First-principles data

r2SCAN+rVV10 run on Y₆GeTe₅ (C2/m) finished: distance to the convex hull = 0.0 meV atom⁻¹, E_coh = 5.11 eV/atom, electronic DOS g(EF) = 0.45 per eV per atom, Sommerfeld constant without mass enhancement = 12.7 mJ/(mol K²), volumetric mass density = 6.04 g/cm3, formation energy with SOC = -1.553 eV/atom
r²SCAN run on LaNiIrAl₅ (Imm2) finished: distance to the convex hull = 36 meV atom⁻¹, E_coh = 4.96 eV/atom, electronic DOS g(EF) = 0.31 per eV per atom, Sommerfeld constant without mass enhancement = 5.92 mJ/(mol K²), volumetric mass density = 6.12 g/cm3, formation energy with SOC = -0.746 eV/atom
r²SCAN run on MoCo10B3 (Fm-3m) finished: distance to the convex hull = 65 meV atom⁻¹, E_coh = 5.20 eV/atom, electronic DOS g(EF) = 0.53 per eV per atom, Sommerfeld constant without mass enhancement = 17.4 mJ/(mol K²), volumetric mass density = 8.58 g/cm3
r²SCAN run on Zr₅ZnSb₉ (P4/n) finished: distance to the convex hull = 7 meV atom⁻¹, E_coh = 4.14 eV/atom, electronic DOS g(EF) = 0.30 per eV per atom, Sommerfeld constant without mass enhancement = 10.8 mJ/(mol K²), volumetric mass density = 7.62 g/cm3, formation energy with SOC = -0.618 eV/atom
r²SCAN run on Ta3Nb (Cmcm) finished: distance to the convex hull = 8 meV atom⁻¹, E_coh = 7.57 eV/atom, electronic DOS g(EF) = 1.33 per eV per atom, Sommerfeld constant without mass enhancement = 12.48 mJ/(mol K²), volumetric mass density = 14.62 g/cm3, formation energy with SOC = -0.002 eV/atom
r²SCAN run on Ti3TaN2 (Cmcm) finished: distance to the convex hull = 64 meV atom⁻¹, E_coh = 6.60 eV/atom, electronic DOS g(EF) = 0.40 per eV per atom, Sommerfeld constant without mass enhancement = 5.70 mJ/(mol K²), volumetric mass density = 7.76 g/cm3, formation energy with SOC = -1.333 eV/atom
r²SCAN run on Ti2Sb (Pnma) finished: distance to the convex hull = 29 meV atom⁻¹, E_coh = 4.49 eV/atom, electronic DOS g(EF) = 0.74 per eV per atom, Sommerfeld constant without mass enhancement = 5.22 mJ/(mol K²), volumetric mass density = 6.41 g/cm3, formation energy with SOC = -0.521 eV/atom
r²SCAN run on Hf₂FeCo (P4/mmm) finished: distance to the convex hull = 29 meV atom⁻¹, E_coh = 5.80 eV/atom, electronic DOS g(EF) = 0.42 per eV per atom, Sommerfeld constant without mass enhancement = 4.00 mJ/(mol K²), volumetric mass density = 12.49 g/cm3, formation energy with SOC = -0.285 eV/atom
r²SCAN run on Y₂PtAu (P2₁/m) finished: distance to the convex hull = 0.0 meV atom⁻¹, E_coh = 5.50 eV/atom, electronic DOS g(EF) = 0.57 per eV per atom, Sommerfeld constant without mass enhancement = 5.36 mJ/(mol K²), volumetric mass density = 10.31 g/cm3, formation energy with SOC = -1.167 eV/atom
r²SCAN run on Eu2AuGe3 (Fmmm) finished: distance to the convex hull = 0.0 meV atom⁻¹, E_coh = 3.99 eV/atom, electronic DOS g(EF) = 0.43 per eV per atom, Sommerfeld constant without mass enhancement = 6.12 mJ/(mol K²), volumetric mass density = 8.45 g/cm3, formation energy with SOC = -0.762 eV/atom
r2SCAN+rVV10 run on RbKPb₂Bi₂ (Imm2) finished: distance to the convex hull = 8 meV atom⁻¹, E_coh = 2.54 eV/atom, electronic DOS g(EF) = 0.20 per eV per atom, Sommerfeld constant without mass enhancement = 2.76 mJ/(mol K²), volumetric mass density = 7.24 g/cm3, formation energy with SOC = -0.375 eV/atom
r²SCAN run on Tm5Co4Si14 (P21/c) finished: distance to the convex hull = 0.0 meV atom⁻¹, electronic DOS g(EF) = 0.28 per eV per atom, Sommerfeld constant without mass enhancement = 15.4 mJ/(mol K²), volumetric mass density = 6.79 g/cm3, total mag. moment w/o 4f contribution = 1.31 μB per formula unit
r2SCAN+rVV10 run on Bi₂In₂Se₅ (P3̄m1) finished: distance to the convex hull = 59 meV atom⁻¹, E_coh = 3.14 eV/atom, electronic DOS g(EF) = 0.16 per eV per atom, Sommerfeld constant without mass enhancement = 3.42 mJ/(mol K²), volumetric mass density = 7.09 g/cm3, formation energy with SOC = -0.436 eV/atom
r2SCAN+rVV10 run on LaGaSb₂ (P6/mmm) finished: distance to the convex hull = 37 meV atom⁻¹, E_coh = 4.04 eV/atom, electronic DOS g(EF) = 0.24 per eV per atom, Sommerfeld constant without mass enhancement = 2.28 mJ/(mol K²), volumetric mass density = 6.87 g/cm3, formation energy with SOC = -0.829 eV/atom
r2SCAN+rVV10 run on Sr2CaIn2Bi4 (C2/m) finished: distance to the convex hull = 31 meV atom⁻¹, E_coh = 3.10 eV/atom, electronic DOS g(EF) = 0.25 per eV per atom, Sommerfeld constant without mass enhancement = 5.40 mJ/(mol K²), volumetric mass density = 7.19 g/cm3, formation energy with SOC = -0.685 eV/atom
r²SCAN run on Sr₂IrAgN (P4/mmm) finished: distance to the convex hull = 0.0 meV atom⁻¹, E_coh = 4.26 eV/atom, electronic DOS g(EF) = 0.37 per eV per atom, Sommerfeld constant without mass enhancement = 4.40 mJ/(mol K²), volumetric mass density = 7.28 g/cm3, formation energy with SOC = -0.580 eV/atom
r²SCAN run on LaRh₂Sn₄ (Pnma) finished: distance to the convex hull = 0.0 meV atom⁻¹, E_coh = 4.66 eV/atom, electronic DOS g(EF) = 0.31 per eV per atom, Sommerfeld constant without mass enhancement = 5.18 mJ/(mol K²), volumetric mass density = 8.93 g/cm3, formation energy with SOC = -0.676 eV/atom
r²SCAN run on Sr₂Pd₁₂Cu₅ (R3̄m) finished: distance to the convex hull = 37 meV atom⁻¹, E_coh = 4.06 eV/atom, electronic DOS g(EF) = 0.65 per eV per atom, Sommerfeld constant without mass enhancement = 29.3 mJ/(mol K²), volumetric mass density = 9.49 g/cm3
r²SCAN run on RbLaCu₂As₂ (P3̄m1) finished: distance to the convex hull = 0.0 meV atom⁻¹, E_coh = 3.84 eV/atom, electronic DOS g(EF) = 0.10 per eV per atom, Sommerfeld constant without mass enhancement = 1.50 mJ/(mol K²), volumetric mass density = 5.74 g/cm3
r²SCAN run on SrCo₂Al₉ (P6/mmm) finished: distance to the convex hull = 0.0 meV atom⁻¹, E_coh = 4.03 eV/atom, electronic DOS g(EF) = 0.13 per eV per atom, Sommerfeld constant without mass enhancement = 3.6 mJ/(mol K²), volumetric mass density = 3.58 g/cm3; vs experiment: Sommerfeld coefficient = 4.99 mJ/(mol K²) (at low temperatures, from the heat capacity, on single crystals), density = 3.49 g/cm³ (single crystal, measured density)
r²SCAN run on VFe₈ (I4/mmm) finished: distance to the convex hull = 11 meV atom⁻¹, E_coh = 4.73 eV/atom, electronic DOS g(EF) = 0.55 per eV per atom, Sommerfeld constant without mass enhancement = 11.70 mJ/(mol K²), volumetric mass density = 7.80 g/cm3
r²SCAN run on InNb₄S₈ (F4̄3m) finished: distance to the convex hull = 33 meV atom⁻¹, E_coh = 5.16 eV/atom, electronic DOS g(EF) = 0.54 per eV per atom, Sommerfeld constant without mass enhancement = 16.6 mJ/(mol K²), volumetric mass density = 4.67 g/cm3
r²SCAN run on Zr₆BiSb (Pm3̄) finished: distance to the convex hull = 81 meV atom⁻¹, E_coh = 5.24 eV/atom, electronic DOS g(EF) = 1.35 per eV per atom, Sommerfeld constant without mass enhancement = 25.52 mJ/(mol K²), volumetric mass density = 8.09 g/cm3, formation energy with SOC = -0.352 eV/atom
r²SCAN run on Ba₂NiAgN (P4/mmm) finished: distance to the convex hull = 42 meV atom⁻¹, E_coh = 3.69 eV/atom, electronic DOS g(EF) = 0.43 per eV per atom, Sommerfeld constant without mass enhancement = 5.05 mJ/(mol K²), volumetric mass density = 6.31 g/cm3